DFT results

CAM-B3LYP predicts that Rb2AuI (Cmcm, orthorhombic) has a lowest optical phonon at the zone centre (negative if imaginary) of 15.59 cm⁻¹.

r²SCAN predicts that Cs2CaZn2O4 (C2/m, monoclinic) has a field gradient Vzz (Cs) of -8.20 ×10²¹ V/m², a field gradient's asymmetry (Cs) of 0.28, a quadrupole coupling size (Cs) of 0.680 MHz, a highest NQR line (Cs) of 0.145 MHz, a field gradient Vzz (Ca) of 6.21 ×10²¹ V/m² and a field gradient's asymmetry (Ca) of 0.38.

r2SCAN+rVV10 predicts that Ag5Br5Cl2 (P-1, triclinic) has a field gradient Vzz (Cl) of -4.43 ×10²¹ V/m², a field gradient's asymmetry (Cl) of 0.47, a quadrupole coupling size (Cl) of 8.75 MHz and a highest NQR line (Cl) of 4.53 MHz.

PET-OMat-S+D3(BJ) (machine-learned potential) predicts that AuS2I (C2221) (remark: without LO-TO splitting) has a top optical phonon of 610 cm-1.

When Fe2O3 (R-3c) is measured, the electronic permittivity is 6.7 (single crystal, along c, infrared reflectivity) and the refractive index is 3.01 (at 589 nm, 298 K). When Fe2O3 (hematite, R-3c) is measured, the size of the birefringence is 0.28 (at 589 nm, uniaxial negative). HSE predicts that CaIrO3-type diiron trioxide has an electronic permittivity of 7.10, a refractive index of 2.67, a birefringence of 0.277, a reflectance below the gap of 0.206 and an electronic polarisability of 7.65 Å³ per formula unit.

r2SCAN shifted to the HSE06 gap predicts that CsBe2InF8 (C2/m, monoclinic) has a refractive index at long wavelengths of 1.39, an electronic permittivity of 1.92, a refractive index at 589 nm of 1.39, a birefringence at long wavelengths of 0.008, a birefringence at 589 nm of 0.008 and a Abbe number of 99.

r²SCAN predicts that La2NiIrGa (P4/nmm, tetragonal) has a plasma frequency of 3.01 eV, a rms Fermi velocity of 3.50 ×10⁵ m/s, a resistivity times mean free path of 21.0 ×10⁻¹⁶ Ω m², a lowest plasma frequency of 1.82 eV, a highest plasma frequency of 3.46 eV and a resistivity times mean free path along best axis of 16.5 ×10⁻¹⁶ Ω m².

r²SCAN predicts that Ba4Ta2O9 (C2/c) has a calculated least direct gap with spin-orbit coupling of 4.07 eV.

r2SCAN+rVV10 predicts that Sn3Te2Se (C2/c, monoclinic) has a calculated band gap of 0.00 eV.

r²SCAN predicts that La14YAl (P4/mmm, tetragonal) has a shear modulus of 15.6 GPa, a Young's modulus of 39.1 GPa, a Poisson ratio of 0.25, a density of 6.12 g/cm³, a hydrostatic bulk modulus of 26.2 GPa and a universal anisotropy index of 0.96.

DFT-LDA gives K2NiF4-type Ca2GeO4 (I4/mmm) (-1.5% biaxial strain in the (001) plane) a mean electron mass of 0.47 m_e.

r²SCAN gives In3PAsSb (Pm) (-1.2% uniaxial strain along [100]) (remark: doubtful) an extinction coefficient at 589 nm of 1.034.

r²SCAN predicts that Y3Zn3Ga (Imm2, orthorhombic) has a field gradient Vzz (Ga) of 6.57 ×10²¹ V/m², a quadrupole coupling size (Ga) of 27.2 MHz and a highest NQR line (Ga) of 13.6 MHz.

r²SCAN gives CrMnSi2(210) surface (P21, monoclinic) a surface energy of 2.01 J/m2.

r²SCAN gives a neutral Ge vacancy in Hg2GeSiP4 (I-4) (Ge-rich) (remark: ends as P on Ge's site beside a vacancy of P) a change of net moment of 0.0 μB.

HSEsol gives Sc3NiGa3Ge2(10-10) surface (P-62m, hexagonal) (thickness t = 17.2 Å) a work function of 3.51 eV.

r²SCAN predicts that Ca2Pt4AgSi3 (P-4m2, tetragonal) has a field gradient Vzz (Ca) of 1.62 ×10²¹ V/m², a field gradient's asymmetry (Ca) of 0.14, a quadrupole coupling size (Ca) of 1.60 MHz, a highest NQR line (Ca) of 0.341 MHz, a field gradient Vzz (Ag) of 1.46 ×10²¹ V/m² and a field gradient's asymmetry (Ag) of 0.00.

r²SCAN gives Hf6CuAl2 (P-62m, hexagonal) a shear modulus of 73.1 GPa, a Young's modulus of 184 GPa, a Poisson ratio of 0.26, a density of 11.1 g/cm³, a hydrostatic bulk modulus of 125 GPa and a universal anisotropy index of 0.07.

r²SCAN predicts that ScMgIn (P63/mmc, hexagonal) has a states at the Fermi level per eV per atom of its element (Sc 3d) of 1.30, a states at the Fermi level per eV per atom of its element (In 5s) of 0.007 and a states at the Fermi level per eV per atom of its element (In 5p) of 0.49.

r²SCAN gives the B_Si-F_O complex in quartz (silicon(IV) oxide) (P3221, trigonal) (remark: B_Si–F_O(-2) has rearranged away from the named sites) a metastable transition level above valence band (-1/-2) of 5.33 eV.

r2SCAN+rVV10 gives I-42d CuPN2 (101)/P42/mnm MgF2 (100) a work of separation of 0.776 J/m², a shortest distance across of 1.93 Å and an interface dipole of -0.590 eV.

r2SCAN+rVV10 with HSE06 band edges gives P-62m NaO (10-10) with a P42/mnm IrO2 (100) overlayer (remark: this method failed a lab check: a barrier's change between two metals on one substrate) an electron barrier of 1.69 eV and a hole barrier of 2.29 eV.

GGA-PBEsol gives ordered ZnCuAs0.75P0.25 (I4mm, tetragonal) a density of states within about 0.4 eV of the Fermi level of 0.249 states/eV per atom.

r²SCAN gives W2Ni3Si Laves phase an elastic constant (C11) of 492 GPa, an elastic constant (C12) of 165 GPa, an elastic constant (C13) of 183 GPa, an elastic constant (C33) of 549 GPa and an elastic constant (C44) of 152 GPa.

HSE predicts that K3Sr2SbO6 (C2/m, monoclinic) has a lattice thermal conductivity in its best direction at 300 K by the Boltzmann equation in HSE06 of 4.53 W/(m K).

HSE06+SOC predicts that CuAu-ordered copper indium ditelluride has a undoped Seebeck coefficient with scattering by density of states (300 K) of -958 μV/K, a undoped Seebeck coefficient with scattering by density of states (600 K) of -493 μV/K and a undoped Seebeck coefficient with scattering by density of states (900 K) of -343 μV/K.

r2SCAN+rVV10 with HSE06 band edges gives monolayer PdSe2 stacked on monolayer MoTeS an electron barrier from the lower sheet into the upper of 0.963 eV.

r2SCAN+rVV10 and r2SCAN predicts that ordered Cd0.5Zn0.5Te (P-4m2, tetragonal) has an electron Frohlich coupling of 0.275, an electron polaron binding of 6.2 meV, an electron polaron mass of 0.11 m_e, a hole Frohlich coupling of 0.548, a hole polaron binding of 12 meV and a hole polaron mass of 0.46 m_e.

HSE predicts that CoAl2SO8 (Cmmm) (+1.6% biaxial strain in the (001) plane) (remark: doubtful: two programs disagree under PBEsol) has an energy relative to the unstrained cell of 5.405 meV/atom.

HSE gives AlCd (P-6m2, hexagonal) (superlattice with 1/1 periodicity) (remark: doubtful: differences from other cells or methods may come from unequal k-meshes, smearings or other settings) a density of states within about 0.4 eV of the Fermi level of 0.393 states/eV per atom.

PBEsol+DMFT at 600 K with a fixed double counting, paramagnetic gives LiV2MoRh4Sb4 (P-42m, tetragonal) (double counting: fixed, bands: pbesol, kelvin: 600) a paramagnet's gap by DMFT of 0.0 eV, a mass enhancement by DMFT of 1.47, an electronic heat capacity coefficient γ by DMFT, per formula unit of 26.1 mJ/(mol K²), a paramagnet's largest lasting local moment along one axis by DMFT of 0.61 μB and a largest instantaneous local moment along one axis by DMFT of 2.02 μB.

r²SCAN gives TiCoIrPt (Pmmm, orthorhombic) a mean Bader charge (Ti) of 1.61 e, a mean Bader charge (Co) of 0.25 e, a mean Bader charge (Ir) of -0.87 e and a mean Bader charge (Pt) of -0.99 e.